RbLiS [P4/nmm] by r²SCAN => electron–LO-phonon coupling constant α_e 1.92, stabilisation energy of the electron polaron 67 meV, electron polaron mass 0.51 m_0, Fröhlich coupling constant α for holes 4.12, stabilisation energy of the hole polaron 146 meV, polaron-renormalized hole effective mass 5.1 m_0
TmNpO4 [No. 166] by r²SCAN => effective mass of electrons in the (001) plane 11 m_0, electron m* (∥ c) 4.9 m_0
Ra2AgScO4 [P4/mmm] by r²SCAN => formation energy per atom -2.63 eV/atom
AgNb6Se8 [No. 147] by r²SCAN => minimum Nb–Se interatomic distance 2.59 Å, minimum Ag–Se interatomic distance 3.23 Å
MoO2 [No. 194] by r2SCAN+rVV10 => mean atomic volume 11.2 Å^3/atom [experimental value: MoO2 (P21/c): volume = 10.83 Å³/atom (diffraction)]
BaPbBiTaO6 [No. 8] by GGA-PBEsol => lowest ω_opt(Γ) (< 0 if imaginary) 34.68 1/cm, orientationally averaged electronic relative permittivity ε_r,∞ 6.388, n_∞ (orientational average) 2.527
K3Ag3As2 [No. 166] by r2SCAN-L => mean atomic volume 27.8 Å^3/atom [experimental value: volume = 27.64 Å³/atom (diffraction)]
SrAl3Ge2 [No. 12] by r²SCAN => formation energy per atom -0.37 eV/atom
Sc3ZrSi8 [Pmm2] by r²SCAN => Sc 3d orbital occupancy per atom 2.1, occupied Sc 3d band center relative to the Fermi level -2.07 eV, Zr 4d orbital occupancy per atom 3.3, occupied Zr 4d band center relative to the Fermi level -2.58 eV, Si 3p orbital occupancy per atom 2.8, occupied Si 3p band center relative to the Fermi level -3.35 eV
Co4Ag2AlSn [No. 123], (1,1) superlattice by PBEsol+SOC => N(E) within ~0.4 eV of E_F 0.990 states/eV per atom, largest local spin magnetic moment μ_spin 0.990 μ_B, magnitude of the largest atomic orbital magnetic moment 0.063 μ_B
VFe2Ni [P4/mmm] by r²SCAN => bulk modulus K 173 GPa
Pb(SeO3)2 [No. 14], electron carriers by r2SCAN+SOC => thermopower at 300 K for a doping level of 1e+18 cm⁻³ -529 μV/K, thermopower at 300 K for a doping level of 1e+19 cm⁻³ -333 μV/K, thermopower at 300 K for a doping level of 1e+20 cm⁻³ -154 μV/K, thermopower at 300 K for a doping level of 1e+21 cm⁻³ -41 μV/K